Computed values

chalcopyrite-type LiPN2, at 10 GPa / DFT (PBEsol) / me*: 0.43 m₀
strontium cadmium silicide SrCd2Si2 (space group #139), on the lattice of SrCd2Ge2 / WC / electronic DOS in a window of about ±0.2 eV centered on the Fermi energy: 0.423 states/eV per atom
Cs2LiAgPo2 (space group #115) / r2SCAN+rVV10 / atomic volume: 37.0 Å^3/atom
Al2NAs (space group Pmn21) / DFT-LDA / lowest Γ-point phonon frequency excluding acoustic modes (imaginary reported as negative): 91.66 cm⁻¹
Tl2GeO3 (space group #62) / r2SCAN meta-GGA / net magnetic moment μ: 0.00 μ_B/atom
rubidium lutetium indium oxide Rb3Lu2InO6 (space group #12) / an optimally tuned hybrid (PBE-based, with a spin-orbit correction) / computed smallest vertical gap minus fundamental gap at the optimally tuned hybrid level: 0.06 eV
B2 LuAu / DFT (PBEsol) / electronic DOS in a window of about ±0.2 eV centered on the Fermi energy: 0.479 states/eV per atom / mean Fermi speed: 7.145 10⁵ m/s / ħω_p (directional average): 5.901 eV / direction-averaged ρλ: 11.37 10⁻¹⁶ Ω m²
strontium magnesium bismuth hydride SrMgBiH (space group #156) / DFT (PBEsol) / mass density: 5.66 g cm⁻³
cesium sodium tantalum sulfide Cs2NaTaS4 (space group #70) / HSE06 hybrid DFT / computed band gap: 3.83 eV
Pb2ZnWO6 (lead zinc tungstate) (space group #146) / r2SCANh / computed direct gap Eg^dir: 3.96 eV / mass density: 9.73 g cm⁻³ / formation energy with respect to competing phases: 44 meV per atom
Mo-Fe-Be compound Mo2FeBe3 (space group #194), double counting: fixed, kelvin: 600 / PBEsol+DMFT at 600 K with a fixed double counting, paramagnetic / paramagnetic DMFT band gap: 0.0 eV / DMFT mass renormalization: 1.7 / DMFT electronic specific heat coefficient per formula unit: 18.2 mJ/(mol K²) / max. long-lived local moment mz (DMFT, PM phase): 0.9 μB / largest instantaneous local magnetic moment along one axis from DMFT: 1.89 μB
Sn2ZrS6 (space group P-3m1) / r2SCAN+D3(BJ) / formation energy from the elements: -1.01 eV per atom
HgZn2S2Se (space group #44) / DFT (PBEsol) / polycrystalline shear modulus in the Voigt-Reuss-Hill approximation: 25.40 GPa / E_VRH: 67.74 GPa
zirconium molybdenum fluoride ZrMoF6 (space group #225) / r2SCAN meta-GGA / mass density: 3.53 g cm⁻³ / formation energy with respect to competing phases: 289 meV per atom / cohesive energy: 5.18 eV per atom / DOS(EF): 0.32 per eV per atom
Ba2ThGeO6 (space group #225) / r2SCAN meta-GGA / net magnetic moment μ: 0.00 μ_B/atom
cerium rhodium silicide CeRhSi2 (space group #63) / r2SCAN+rVV10 / mass density: 6.82 g cm⁻³ / formation energy with respect to competing phases: 14 meV per atom / cohesive energy: 5.92 eV per atom / DOS(EF): 0.93 per eV per atom
Ni2SiO4 (nickel orthosilicate) (space group #227) / DFT (PBEsol) / formation energy from the elements: -1.58 eV per atom; vs measured: formation enthalpy = -1390 kJ/mol (powder, 298.15 K)
GaAs doped to 10^15.4 cm⁻³ with beryllium, grown at 625 °C in 10^−1 bar of hydrogen with the anion chemical potential a fraction 0.5 of the way from the anion-poor to the anion-rich limit, and subsequently annealed at 450 °C / VASP (PBEsol with hybrid band edges) (remark: in holes, at the solubility limit) / log10 of the doping limit per cubic centimeter: 19.60
NiTe (nickel(II) telluride) (space group #194), on the lattice of PdTe / PET-OMat-S (machine-learned potential) / lowest Γ-point phonon frequency excluding acoustic modes (imaginary reported as negative): 33.55 cm⁻¹
mercury manganese oxide HgMn2O4 (space group #141) / r2SCAN+U / maximum altermagnetic splitting ΔE_max: 0.40 eV / mean altermagnetic band splitting: 0.098 eV
cesium sodium palladium chloride Cs2NaPdCl6 (space group #123) / r2SCAN+rVV10 / mass density: 3.71 g cm⁻³ / formation energy with respect to competing phases: 6 meV per atom / cohesive energy: 3.21 eV per atom
titanium gallium carbide Ti4GaC3 (space group #166) / r2SCAN meta-GGA / net magnetic moment μ: 0.00 μ_B/atom
Ti2NbCN2 (space group #107) / PET-OMat-S (machine-learned potential) / polycrystalline shear modulus in the Voigt-Reuss-Hill approximation: 161.1 GPa / E_VRH: 400.6 GPa / elastic stiffness constant C11: 498.8 GPa / elastic stiffness constant C12: 191.9 GPa / elastic stiffness constant C13: 133.6 GPa / elastic stiffness constant C33: 442.2 GPa
CsClO2 (space group Cmcm) / r2SCAN+rVV10 / net magnetic moment μ: 0.00 μ_B/atom